According to r2SCAN+rVV10, C14H12Cl2CuN4S2 in P21 has a hydrogen 1s occupation number per atom of 0.6, an occupied H 1s band centre relative to the VBM of -6.55 eV, a sulfur 3p occupation number per atom of 3.8, an occupied S 3p band centre relative to the VBM of -3.77 eV, a chlorine 3p occupation number per atom of 5.6 and an occupied Cl 3p band centre relative to the VBM of -2.15 eV. At the r2SCAN level, CaPt₂Si₂ in P4/nmm shows an atomic volume of 17.4 Å³/atom. According to SCAN, monoclinic Ba₂BiTaO₆ has an atomic volume of 15.7 Å³/atom. According to r2SCAN, glassy silicon-arsenic-tellurium (14 at.% Si, 11 at.% As and 75 at.% Te) (remark: a learned potential made the glass) has a static relative permittivity of 21.556. According to r2SCAN, YScAu4 in C2/m has an electronic DOS in a window of about ±0.2 eV centered on the Fermi energy of 0.347 states/eV per atom, a polycrystalline shear modulus in the Voigt-Reuss-Hill approximation of 46.40 GPa, a polycrystalline Young's modulus (Hill) of 123.0 GPa, a VRH Poisson's ratio of 0.325, a speed of sound (longitudinal, polycrystalline) of 3.712 km s⁻¹ and an aggregate shear-wave velocity VS of 1.889 km s⁻¹. According to r2SCAN, ScHfZn₂ in P4/mmm has a real permittivity ε′ at 633 nm of 3.7 and an ε″(633 nm) of 21. According to r2SCAN, CeAg₂Sc₂S₆ in C2/m has a sulfur 3p occupation number per atom of 4.7 and an occupied S 3p band centre relative to the VBM of -2.39 eV. At the r2SCAN level, CaBi₂O₄ in Imma shows a bismuth 6s occupation number per atom of 1.8, an occupied Bi 6s band centre relative to the VBM of -8.96 eV, a bismuth 6p occupation number per atom of 1.4, an occupied Bi 6p band centre relative to the VBM of -4.32 eV, an oxygen 2p occupation number per atom of 5.1 and an occupied O 2p band centre relative to the VBM of -3.08 eV. According to r2SCAN, YSiBO₅ in P1̄ has a heat of formation of -3.13 eV/atom. According to r2SCAN, Cu2MgGeTe4 in I-42m has a calculated density of 5.36 g/cm³, a formation energy with respect to competing phases of 27 meV atom⁻¹ and an atomization energy per atom of 3.14 eV/atom. According to MGGAC, Sc₂Si₄O₁₁ in P1̄ (remark: doubtful) has a hole effective mass (harmonic mean over directions) of 5.861 m₀. At the r2SCAN+rVV10 level, La5AlS4 in I4/m shows a density of states at the Fermi energy of 0.39 per eV per atom. At the r2SCAN level, Pd2Zn3Al2 in C2/m shows an elastic stiffness C46 of -3.6 GPa. According to r2SCAN+rVV10 with HSE06 band edges, cesium dichloroiodide (011̄2) with a gallium phosphide (110) overlayer has a valence band offset of GaP with respect to CsICl₂ of 0.77 eV and a conduction band offset of GaP with respect to CsICl₂ of -0.22 eV. At the r2SCAN+rVV10 level, LaTaS4 in I41/amd shows a me* (∥ ab) of 1.1 m₀ and an effective mass of electrons along the crystallographic c axis of 0.44 m₀. At the HSE06 level, Ag₃BiF₈ in P2 shows a largest unsigned sphere-projected magnetic moment among silver sites of 0.57 Bohr magnetons and a largest unsigned sphere-projected magnetic moment among fluorine sites of 0.20 Bohr magnetons. According to r2SCAN, Ag3As in I4/mmm has an atomic volume of 17.8 Å³/atom. According to r2SCAN+rVV10, P-3m1 Ta2C(01-11) on Pnma SrHfO3(010) has a minimum distance across the interface d_min of 2.03 Å and an interfacial dipole of 1.81 eV. According to r2SCAN with spin–orbit coupling, Ba₂ZnF₆ in I4/mmm has a spin splitting of the valence band of 0.00 meV, a linear-in-k valence-band spin-splitting parameter of 0.00 eV Å, an energy separation of the spin-split conduction bands of 0.00 meV and a conduction-band spin-splitting constant α of 0.00 eV Å. When C6H5NO2S3 (P21/c) is measured, the volume is 12.37 Å³/atom (150 K, diffraction). According to r2SCAN+rVV10, C₆H₅NO₂S₃ in P2₁/c has an atomic volume of 11.9 Å³/atom. According to r2SCAN with spin–orbit coupling, YbZn₂Sb₂ in P3̄m1 (remark: The undoped crystal's own electrons and holes change the coefficient by 10 μV/K or more up to 10²¹ per cm³ at 300 K, up to 10²¹ at 600 K and up to 10²¹ at 900 K, and the second set's often at heavier doping and lower temperature too. Those values, of which some even have their sign reversed, hang on the overlap, and on giving electrons and holes the same relaxation time. r2SCAN can close a real gap) has an intrinsic S at T = 300 K (DOS scattering model) of -99 uV/K, an intrinsic S at T = 600 K (DOS scattering model) of -77 uV/K and an intrinsic S at T = 900 K (DOS scattering model) of -60 uV/K. As measured, As (A7, R-3m) has a density of 5.72 g/cm³ (298 K). As measured, As (P-3m1) has a = 3.61 Å (film, 1 layer, low-energy electron diffraction). According to r2SCAN+D3(BJ), As in P3̄m1 has a cell parameter a of 3.582 Å, a lattice constant c of 4.509 Å, a calculated density of 4.966 g/cm³, a mean nearest-neighbor separation of 2.477 Å and a mean spacing of neighbouring layers of 4.509 Å. Experiment gives Sr2Fe2O5 (Ima2) a formation enthalpy of -2.455 eV/atom (298 K). According to HSE06, Sr₂Fe₂O₅ in Fmmm has a heat of formation of -2.30 eV/atom. At the LDA level, the neutral sulfur vacancy (V(S)) (site 1 of 2) in Y₈SiSe₃S₄ in R3̄m (pure-element reservoirs, 32-atom supercell) (remark: doubtful: it includes the strain energy of another functional's geometry) shows a defect formation enthalpy ΔHf of 4.72 eV.